In experiments on AgGaSe2 (I-42d), the volume is 24.26 Å³/atom (diffraction). Calculations on chalcopyrite AgGaSe2 (I-42d) with LAK yield a volume of 26.4 Å³/atom.
In experiments on LaAlO3 (Pm-3m), the volume is 11.08 Å³/atom (diffraction). Calculations on LaAlO₃ (lanthanum aluminum oxide) (Cmcm, #63) with r2SCAN meta-GGA yield a volume of 14.8 Å³/atom.
With r2SCAN meta-GGA, we obtain for Sr2PdPt3Si4 (P-4m2) a volume of 18.3 Å³/atom.
Calculations on ilmenite zinc tin trioxide (+2.4% uniaxial strain along [0001]) with optB88-vdW yield a volume of 11.9 Å³/atom.